Computed values

* orthorhombic Ga (gallium) [Imma, no. 74]: the learned potential PET-MAD, at its own relaxed structure and not DFT's volume in a learned potential, at its own relaxed structure 20.90 Å³ per atom, formation energy in a learned potential, at its own relaxed structures 0.073 eV per atom, energy above rivals in a learned potential, at its own relaxed structures 73 meV per atom; vs experimental value: Ga (Cmcm): volume 18.63 Å³/atom (220 K, diffraction)